ThB₂ in P6/mmm / r²SCAN / V/N: 13.6 Å^3/atom
MnCoBe₄ in F4̄3m / r²SCAN / V/N: 8.8 Å^3/atom
FeAs₂ in I4/mcm / r²SCAN / V/N: 15.9 Å^3/atom; vs measured: FeAs2 (Pnnm): volume 15.24 Å³/atom (diffraction)
antiperovskite Ca₃PbN / GGA-PBE / V/N: 24.0 Å^3/atom
BaPbF₆ in C2/m / r2SCAN+rVV10 / V/N: 14.8 Å^3/atom; vs measured: BaPbF6 (R-3m): volume 15.08 Å³/atom (diffraction)
h-BN in P63/mmc / optB86b-vdW / V/N: 8.9 Å^3/atom; vs measured: volume 9.04 Å³/atom (diffraction)
Ra₄TiSi₃O₁₂ in P1 / HSE / V/N: 17.7 Å^3/atom
Pd3Pb in Pm-3m / GGA-PBEsol / V/N: 16.4 Å^3/atom; vs measured: volume 16.16 Å³/atom (diffraction)
CoRuAl₂ in P4/mmm, 2/2 SL / GGA-PBEsol / V/N: 12.3 Å^3/atom
KAsBr₄ in Pnna / r2SCAN+rVV10 / V/N: 32.1 Å^3/atom
Ba₂YbSbO₆ in Fm3̄m / r²SCAN / V/N: 14.7 Å^3/atom; vs measured: volume 14.65 Å³/atom (diffraction)
Sr₃AlO₄F in I4/mcm / r²SCAN / V/N: 14.1 Å^3/atom
Sr₇Ti₉P₄O₁₆ in I4mm / r²SCAN / V/N: 14.3 Å^3/atom
NaLiCl₂ in P4/mmm / GGA-PBEsol / V/N: 19.3 Å^3/atom
TiIrAl2 in I-4m2 / GGA-PBEsol / V/N: 14.5 Å^3/atom
Ni₃GaTe₂ in P6₃/mmc / r2SCAN+rVV10 / V/N: 18.1 Å^3/atom
wurtzite MgS / GGA-PBEsol / V/N: 22.5 Å^3/atom; vs measured: MgS (Fm-3m): volume 17.61 Å³/atom (diffraction)
CdMg₂Bi₂ in P3̄m1 / PET-MAD-S 1.6 (machine-learned potential) / V/N: 28.6 Å^3/atom
KCu₃Cd(CN)₆ in C2 / r²SCAN / V/N: 19.3 Å^3/atom
Mg₅Ir₂O₅(BO₃)₂ in C2/m / r²SCAN / V/N: 9.8 Å^3/atom
wurtzite ZnO in P63mc / r2SCAN+rVV10 / V/N: 11.7 Å^3/atom; vs measured: volume 11.90 Å³/atom (298 K, diffraction)
Nb₂Ni₃S₈ in Pbam / r²SCAN / V/N: 18.9 Å^3/atom
La₂PdH₃O₂ in C2/m / r²SCAN / V/N: 14.0 Å^3/atom
Y₃RuI₃ in P2₁/m / r2SCAN+rVV10 / V/N: 31.5 Å^3/atom